Computed values

1. pyrochlore Y2Pt2O7: r2SCAN meta-GGA formation energy -2.25 eV/atom
2. Cu4ZrSe4 (I-42m): r2SCAN meta-GGA highest polar longitudinal frequency 305 cm-1
3. Mn4Ta2O9 (P-3c1, no. 165), neutral oxygen monovacancy, 6f site (0.28, 0, 0.25), under O-rich conditions: r2SCAN+U change of net moment 0.0 μB
4. La4BiSb2As (P2/m, no. 10): r2SCAN+rVV10 wavelength (dip in reflectance) 600 nm, reflectance (dip in reflectance) 34 %
5. La4IrSe2S (P2/m): r2SCAN+rVV10 electrons per atom (filled shells, Se 4p) 4.5, band centre from the Fermi level (filled shells, Se 4p) -4.00 eV, electrons per atom (filled shells, S 3p) 4.5, band centre from the Fermi level (filled shells, S 3p) -4.40 eV
6. cubic C (110) on a ZnAl2S4 (110) substrate, lattice match 2: r2SCAN+rVV10 shortest distance across 1.82 Å
7. AgScP2S6 (P-31c): r2SCAN+rVV10 mean linear thermal expansion (100 K) 12.7 ppm/K, mean linear thermal expansion (200 K) 15.6 ppm/K, mean linear thermal expansion (300 K) 16.5 ppm/K, mean linear thermal expansion (400 K) 16.9 ppm/K, mean linear thermal expansion (500 K) 17.2 ppm/K, mean linear thermal expansion (700 K) 17.3 ppm/K
8. Ac3AlVS7 (P63, no. 173): r2SCAN+SOC magnetic anisotropy constant -0.071 MJ/m³, magnetic anisotropy energy -0.13 meV per magnetic atom
9. ZnTe, conduction electrons: r2SCAN+SOC Seebeck coefficient at 600 K (doping 1e+18 per cm³) -320 μV/K, Seebeck coefficient at 600 K (doping 1e+19 per cm³) -156 μV/K, Seebeck coefficient at 600 K (doping 1e+20 per cm³) -133 μV/K
10. C3H2F6O4S2 (P21, no. 4), under 1 GPa: HSE06+D3 electron effective mass 3.13 m_e
11. Ag2CuPS4 (I-4, no. 82), conduction electrons: r2SCAN+SOC highest power factor over relaxation time (300 K) 6.5 ×10¹⁰ W/(m K² s), highest power factor over relaxation time (600 K) 22 ×10¹⁰ W/(m K² s), highest power factor over relaxation time (900 K) 36 ×10¹⁰ W/(m K² s)
12. BaZn2Hf2O7 (I4/mmm): r2SCAN meta-GGA electron density of states mass 0.45 m_e, effective density of conduction states at 300 K 7.5e+18 per cm³, distance to the next conduction band 0.52 eV, hole mass 1.3 m_e, hole density of states mass 3.3 m_e, effective density of valence states at 300 K 1.5e+20 per cm³
13. Al2SeO6 (P42/mnm, no. 136): HSE06 hybrid DFT calculated least direct gap 3.49 eV, calculated band gap with spin-orbit coupling 3.50 eV
14. MnCrS4 (P2/m): r2SCAN+rVV10 volume 18.2 Å³/atom
15. CuTeSe4 (P2/c, no. 13): r2SCAN+rVV10 nearest neighbours (Se–Se) 2.35 Å, nearest neighbours (Cu–Se) 2.38 Å, nearest neighbours (Te–Se) 2.81 Å
16. CoF2 (P42/mnm), neutral Co vacancy, Co-rich: r2SCAN+U change of net moment 1 μB
17. InAlAs2 (R3m, no. 160), neutral arsenic monovacancy, 3a site (0, 0, 0.62), As-rich conditions: r2SCAN+rVV10 unrelaxed formation energy 3.71 eV, change of net moment 1 μB
18. MgAl (P4/mmm, no. 123): r2SCAN meta-GGA shear modulus 36.9 GPa, Young's modulus 92.0 GPa, Poisson ratio 0.25, density 2.26 g/cm³, hydrostatic bulk modulus 60.3 GPa, universal anisotropy index 0.04
19. Y6BiTe5 (C2/m, no. 12): r2SCAN+rVV10 electrons per atom (filled shells, Y 4d) 2.2, electrons per atom (filled shells, Bi 6s) 1.6, band centre from the Fermi level (filled shells, Bi 6s) -11.70 eV, electrons per atom (filled shells, Bi 6p) 3.9, band centre from the Fermi level (filled shells, Bi 6p) -3.06 eV, electrons per atom (filled shells, Te 5s) 1.6
20. La7Pd3 (P63mc), neutral La vacancy, site 6c at 0.46 0.54 0.52, La-rich: r2SCAN meta-GGA formation energy 1.65 eV
21. B2 ScRu (Pm-3m, no. 221): DFT-LDA volume 15.4 Å³/atom [experiment: volume = 16.43 Å³/atom (diffraction)]
22. RbNdSe2 (10-14) on a RbSmSe2 (10-14) substrate: r2SCAN+rVV10 work of separation 0.911 J/m², shortest distance across 2.93 Å, interface dipole -0.147 eV
23. C10H9NO2 (P21, no. 4), under 1 GPa: r2SCAN+D3(BJ) lattice constant a 7.249 Å, lattice constant c 13.07 Å, density 1.502 g/cm³, mean distance to the nearest neighbour 1.148 Å, shortest distance from O to its first shell of neighbours 1.211 Å, longest distance from O to its first shell of neighbours 1.215 Å
24. Cs2KTaTe4 (I-42m, no. 121): r2SCAN+SOC r2SCAN gap with the coupling 1.52 eV
25. Rb5Fe3O6 (I-42d): r2SCAN+U other spins edge below the valence band top 0.03 eV, other spins edge above the conduction band bottom 0.45 eV
26. Co(NO3)2·2H2O (P21/c): r2SCAN+U+rVV10 largest atomic moment 2.62 μB, magnetisation 0.00 T, lead of parallel spins over the best other order -7 meV per magnetic atom
27. Cu5Ga (Cmmm, no. 65): SevenNet-0 (machine-learned potential) lowest optical phonon at the zone centre (negative if imaginary) 103.8 cm⁻¹
28. K3CrPu2Te6 (C2/m, no. 12): r2SCAN+rVV10 energy above hull 41 meV/atom, cohesive energy 3.61 eV/atom, density 5.75 g/cm³, formation energy with spin-orbit coupling -1.182 eV/atom
29. PbSe (P63/mmc, no. 194): r2SCAN+rVV10 hole mass (in the ab plane) 0.18 m_e, hole mass (along c) 0.26 m_e [experiment: PbSe (Fm-3m): hole mass = 0.34 m_e (weighted average); PbSe (halite, Fm-3m): hole mass = 0.34 m_e]
30. hexagonal Dy(OH)3, conduction electrons: HSE06 hybrid DFT highest power factor over relaxation time (300 K) 3.0 ×10¹⁰ W/(m K² s), highest power factor over relaxation time (600 K) 8.2 ×10¹⁰ W/(m K² s), highest power factor over relaxation time (900 K) 14 ×10¹⁰ W/(m K² s)
31. BaCaN4 (C2, no. 5): r2SCAN meta-GGA vibrational free energy (50 K) 66 meV/atom, vibrational free energy (100 K) 64 meV/atom, vibrational free energy (200 K) 51 meV/atom, vibrational free energy (298 K) 29 meV/atom, vibrational free energy (600 K) -74 meV/atom, vibrational free energy (1000 K) -265 meV/atom
32. Rh2SbAs (Pmc21, no. 26): r2SCAN meta-GGA field gradient Vzz (Sb) -11.8 ×10²¹ V/m², field gradient's asymmetry (Sb) 0.95, quadrupole coupling size (Sb) 155 MHz, highest NQR line (Sb) 41.5 MHz, field gradient Vzz (As) 15.2 ×10²¹ V/m², field gradient's asymmetry (As) 0.40